Task: estimate the r2SCAN shifted to the HSE06 gap result for Cs2LiIrH6 (P-3m1).
Answer: n(0) 1.80, ε∞ 3.24, refractive index at 589 nm 1.84, Δn(λ → ∞) 0.007, refractive-index anisotropy at 589 nm 0.009 and Abbe value 29

Task: estimate the r2SCAN meta-GGA result for Rh2Ir2Pt (P-3m1).
Answer: Rh–Ir nearest-neighbor distance 2.68 Å and dNN(Pt–Pt) 2.72 Å

Task: estimate the DFT (PBEsol) result for FeAl5 (P-62m) (antiferromagnetic order between adjacent (10-11) planes).
Answer: density of states within about 0.4 eV of the Fermi energy 0.499 states/eV per atom, highest spin moment of any atom 0.000 μB and energy relative to the ferromagnetically initialized state -0.66 meV per Fe atom

Task: estimate the r2SCAN meta-GGA result for Ru2Pt3 (R-3m) ((0001)-plane biaxial strain: +2.4%, cell clamped out of plane).
Answer: nearest-neighbor distance averaged over all atoms 2.715 Å, minimum distance from Pt to its nearest neighbors 2.788 Å and largest Pt–ligand distance in the first coordination shell 2.874 Å

Q: What does r2SCAN meta-GGA give for MgGa2TeS6 (C2/c)?
A: The n-type DOS effective mass is 2.5 mₑ, the NC (300 K) is 9.8e+19 per cm³, the splitting between the lowest and second-lowest conduction bands is 0.12 eV, the effective hole mass is 1.3 mₑ, the mdh* is 3.9 mₑ and the effective DOS Nv (T = 300 K) is 1.9e+20 per cm³.

Q: What does HISS give for CsSc(SeO3)2 (Pnma) (geometry: r2SCAN)?
A: The calculated smallest direct gap is 6.64 eV.
Measurements on CsSc(SeO3)2 (Pnma) find an optical gap of 5.2 eV (298 K, UV-vis diffuse reflectance).

Q: What does HSE06 hybrid DFT give for the (100) surface of InGa3Al2P6 (C2) (11.7 Å film)?
A: The surface IP is 5.94 eV.

Task: estimate the r2SCAN meta-GGA result for ordered W0.1Mo0.9 (P4/mmm).
Answer: interband part of Im ε(ω) at a photon energy of 3 eV 25 and interband part of Im ε(ω) at a photon energy of 5 eV 22

Q: What does r2SCAN meta-GGA give for B2 NiGa (Pm-3m)?
A: The root mean square Fermi velocity is 7.90 10⁵ m/s, the plasma frequency ωp along a is 7.42 eV, the ωp (E ∥ b) is 7.42 eV and the c-axis plasma frequency is 7.42 eV.

Task: estimate the r2SCAN+rVV10 result for P63/mmc Lu(0001) with a P63/mmc NiSb(10-10) overlayer.
Answer: interface separation energy 2.92 J/m², shortest nearest-neighbor distance across the interface 2.83 Å and contact potential difference 1.12 eV

Task: estimate the r2SCAN meta-GGA result for ordered Mg0.5Zn0.5Te (Pmc21).
Answer: powder SHG coefficient 13.1 pm/V, maximum SHG coefficient d for parallel pump and harmonic polarizations 27.0 pm/V and Miller's ratio 0.095 pm/V

Q: What does r2SCAN meta-GGA give for Ca3ThZr2N6 (C2/m)?
A: The Zr–N nearest-neighbor distance is 2.29 Å, the Th–N nearest-neighbor distance is 2.42 Å and the Ca–N nearest-neighbor distance is 2.44 Å.

Q: What does r2SCAN meta-GGA give for CaCu2F8 (I422) (remark: signs depend on the cell's orientation)?
A: The ionic Pockels tensor component r41^ion is -0.84 pm/V.

Q: What does rVV10 give for CrSBr (C2/m)?
A: The net magnetic moment μ is 1.00 μ_B/atom.
In the lab, CrSBr (orthorhombic layered van der Waals, Pmmn) shows a saturation moment per atom of 0.9167 μB (single crystal, in a saturating field, magnetization).

Q: What does r2SCAN meta-GGA give for Na6CoSe4 (P63mc)?
A: The cobalt electric field gradient (Vzz) is -0.24 ×10²¹ V/m², the quadrupole asymmetry parameter for cobalt is 0.00, the absolute value of the nuclear quadrupole coupling constant of cobalt is 2.41 MHz and the highest-frequency Co NQR line is 0.517 MHz.

Q: What does BEEF-vdW give for the (100) surface of InGaN2 (Pmc21) (8.3 Å film) (remark: doubtful: it includes the strain energy of another functional's geometry)?
A: The surface formation energy is 1.48 J/m².

Q: What does r2SCAN+rVV10 shifted to the HSE06 gap give for Tl2PdBr3F (Amm2)?
A: The a-axis refractive index at 589 nm is 2.09, the refractive index nb at 589 nm is 2.43 and the n (E ∥ c, λ = 589 nm) is 2.34.

Task: estimate the r2SCAN+U+rVV10 result for Fe(NH3)2C2O4 (C2/c).
Answer: average spin moment per Fe atom including induced moments 4 μB

Task: estimate the r2SCAN meta-GGA result for PrRuSi2 (P21/m).
Answer: stiffness coefficient c44 70.3 GPa, stiffness coefficient c55 67.0 GPa, stiffness coefficient c66 80.8 GPa, stiffness coefficient c15 -13.8 GPa, stiffness coefficient c25 21.8 GPa and stiffness coefficient c35 -19.0 GPa

Task: estimate the r2SCAN meta-GGA result for Au7InAl2 (I4/mmm).
Answer: mean atomic volume 18.4 Å^3/atom

Q: What does r2SCAN meta-GGA give for double perovskite LiSm2IrO6 (remark: 4f levels left out)?
A: The E above hull is 0.0 meV/atom, the volumetric mass density is 8.43 g/cc, the total moment (4f moments not included) is 0.00 μB per formula unit and the spin-orbit-corrected formation energy per atom is -2.573 eV per atom.

Q: What does r2SCAN meta-GGA give for Li6CuB4O10 (P-1) (T = 300 K)?
A: The frequency at 50% cumulative lattice thermal conductivity is 70 1/cm and the frequency at 90% cumulative lattice thermal conductivity is 247 1/cm.

Task: estimate the r2SCAN with HSE06 band edges result for Y-site Mg (Mg_Y) in Ba2Y(CO3)2F3 (Pbcn) (remark: further charges may be stable).
Answer: number of unpaired electrons in the 0 charge state 1 and number of unpaired electrons in the -1 charge state 0.00

Q: What does r2SCAN shifted to the HSE06 gap give for LaSeS (P21/c)?
A: The 589 nm refractive index along an indicatrix axis inclined at 3° to a is 2.96, the refractive index approximately perpendicular to (001) at a wavelength of 589 nm is 4.10 and the refractive index nb at 589 nm is 4.09.